Calculated properties

| Crystal | Space group | System | Functional | Remark | Result | measured |
|---|---|---|---|---|---|---|
| Ba2Ga2SiO7 | No. 4 | - | r²SCAN | - | electron density-of-states effective mass 0.42 mₑ; conduction-band effective DOS at 300 K 6.8e+18 cm^-3; E_CB2 − E_CB1 1.81 eV; hole effective mass mp* 8.4 mₑ; hole DOS effective mass 13 mₑ; 300 K effective density of valence-band states NV 1.1e+21 cm^-3 | - |
| Rb3Ac2InO6 | No. 12 | - | r²SCAN | - | hole effective mass mh* at 10° from [100] 1.6 mₑ; hole effective mass along b 2.0 mₑ; hole mass 10° off the ab-plane normal 7.0 mₑ | - |
| CoNi2CuN | P4/mmm | - | r²SCAN | - | wavelength at the reflectance minimum 440 nm; dip reflectivity R_dip 33 % | - |
| C2HN3 | No. 36 | 300 K | r²SCAN | - | phonon frequency below which 50% of the heat is carried 186 1/cm | - |
| BiInO3(010) (Pna2_1) deposited on Cu2O(110) (Pn-3m) | - | - | r2SCAN+rVV10 | - | work of separation W_sep 1.34 J/m^2; minimum interfacial distance 1.80 angstrom; interfacial dipole energy -0.257 eV | - |
| Na2LiCu3Si6 | No. 155 | - | PET-OMat-S (machine-learned potential) | - | cell volume per atom 22 A^3/atom | - |
| Sc8GaTe3 | No. 6 | - | r²SCAN | - | heat of formation -0.8 eV atom⁻¹ | - |
| Sr4Pd3Au | No. 25 | - | r²SCAN | - | plasma frequency 3.38 eV; r.m.s. Fermi speed 5.89 ×10⁵ m/s; interconnect figure of merit ρλ 26.7 ×10⁻¹⁶ Ω m²; minimum unscreened plasma frequency 3.15 eV; ħω_p (max) 3.79 eV; product of bulk resistivity and mean free path (ρ0λ) along the optimal axis 23.1 ×10⁻¹⁶ Ω m² | - |
| Ag2CdGeTeSe3 | Cm | N on Te's site | HSE | - | ε(1-/0) − Ev 0.03 eV; Ec − ε(1-/0) 0.66 eV | - |
| CsCuO | No. 63 | - | r2SCAN and r2SCAN+rVV10 | - | static relative permittivity 9 | - |
| BaNbSb2 | No. 166 | - | PET-OMAD-S (machine-learned potential) | - | heat of formation -0.4 eV atom⁻¹ | - |
| As2Se3 | C2/m | Se on As's site, site 4i at 0.12 0 0.43 | r2SCAN+rVV10 with HSE06 band edges | - | ZPL (e⁻ capture at q = +1) 0.66 eV; relaxation energy for electron capture in charge state +1 0.52 eV; avg. phonon energy (e⁻ capture at q = +1) 12 meV; lower bound on the Huang–Rhys factor S for electron capture in charge state +1 44.6; classical electron capture barrier for charge state +1 0.01 eV | - |
| PdVSe5 | No. 63 | - | r2SCAN+rVV10 | - | shortest Pd–Se distance 2.51 angstrom; shortest V–Se distance 2.51 angstrom | - |
| GdBi3O4Cl4 | Pmm2 | - | r2SCAN+rVV10 | - | Gd 5d orbital occupancy per atom 1.2; barycentre of the filled part of the Gd 5d band referenced to the valence band edge Ev -2.58 eV; Gd 4f orbital occupancy per atom 7.1; barycentre of the filled part of the Gd 4f band referenced to the valence band edge Ev -2.97 eV; Bi 6s orbital occupancy per atom 1.8; barycentre of the filled part of the Bi 6s band referenced to the valence band edge Ev -8.01 eV | - |
| Ta4WIr5 | No. 123 | - | r²SCAN | - | worst-axis ρ0λ 10.9 ×10⁻¹⁶ Ω m² | - |
| BaGe7N10 | No. 7 | - | r2SCAN shifted to the HSE06 gap | - | absorption threshold for vertical transitions at α = 1 μm⁻¹ 4.07 eV; computed absorption onset energy minus bandgap 0.25 eV; absorption threshold for vertical transitions at α = 10 μm⁻¹ 5.13 eV; linear absorption coefficient (direct transitions, 589 nm) 0.00 per μm; ideal PCE at 0.5 μm absorber thickness (direct transitions only) 0.0 % | - |
| AlB2-type molybdenum diboride | - | +3% isotropic strain within the (11-20) plane | r2SCAN+D3(BJ) | - | cell volume per atom 9 A^3/atom | unstrained MoB2 (P6/mmm): volume = 8.14 Å³/atom (diffraction) |
| BaCdP2O7 (barium cadmium pyrophosphate) | No. 2 | - | r²SCAN | without LO-TO splitting | highest Γ-point phonon frequency 1160 1/cm | - |
| La2AgGa7 | No. 99 | - | r²SCAN | - | L* value 82; CIELAB a* (+ red, − green) 1; CIELAB yellow-blue coordinate b* 0.00; metric chroma C*ab 1 | - |
| TaS4 | P4/mcc | - | r²SCAN | - | single-crystal elastic constant C33 188.8 GPa; single-crystal elastic constant C44 45.31 GPa; Poisson's ratio (Hill) 0.201; vL (polycrystal) 5.357 km s⁻¹; transverse acoustic velocity vT in polycrystalline form 3.276 km s⁻¹; Debye temperature from elastic constants 404.6 K | - |
| HfNb2AlC2 | No. 194 | - | r²SCAN | - | Fermi-level DOS including spin-orbit effects 0.25 per eV per atom; cohesive energy with SOC 7.02 eV atom⁻¹ | - |
| AuAlSeS | No. 28 | - | HSE06+D3 | - | density 5.716 g/cm³; ⟨dNN⟩ 2.323 angstrom; lattice parameter a 6.110 angstrom; b lattice parameter 6.538 angstrom; c 4.872 angstrom; average distance from S to its 3 nearest neighbors 2.294 angstrom | - |
| TiNi5Sb | No. 123 | - | GGA-PBEsol | - | cell volume per atom 13 A^3/atom | - |
| Cu6MoO8 | Pm-3 | -3.6% uniaxial strain along [110] | r²SCAN | - | density 6.238 g/cm³; ⟨dNN⟩ 1.946 angstrom; shortest center-to-vertex distance in the Mo coordination polyhedron 2.118 angstrom; distance from molybdenum to the furthest atom in its first coordination sphere 2.169 angstrom; mean transverse strain ε_trans 1.647 % | - |
| Li2AgAl | No. 216 | - | r²SCAN | - | g(EF) 0.31 per eV per atom | - |
| interface between In0.7Ti0.3O1.65 and GaN | - | - | r2SCAN with hybrid band edges | a learned potential made the glass; this method failed a lab check: barrier for electrons | conduction band step from the semiconductor to the insulator -0.635 eV | - |
| rutile HfO2 | P42/mnm | C on O's site | r2SCAN with HSE06 band edges | further charges may be stable | no. of unpaired electrons for defect charge +4 0.00; no. of unpaired electrons for defect charge 0 2; no. of unpaired electrons for defect charge -1 1; no. of unpaired electrons for defect charge -2 0.00 | - |
| In2AlP3 | No. 20 | - | rSCAN | - | computed energy gap 1.8 eV | - |
| PdCd2Au | Fmmm | - | r²SCAN | - | computed energy gap 0.0 eV | - |
| Hf2ZrPtS8 | C2/m | - | GGA-PBEsol | doubtful | direction-averaged optical dielectric constant 10.88; static refractive index n(0) averaged over directions 3.299 | - |
| MnSc2VO6 | No. 1 | - | r2SCAN+U | - | conduction-band effective mass 21.00 mₑ | - |
| Sr2LuOsO6 | P21/c | - | r²SCAN | - | convex hull distance ΔE_hull 0.0 meV per atom; cohesive energy Ec 6.07 eV atom⁻¹; density 7.86 g/cm³; formation enthalpy with spin-orbit coupling -2.766 eV atom⁻¹ | - |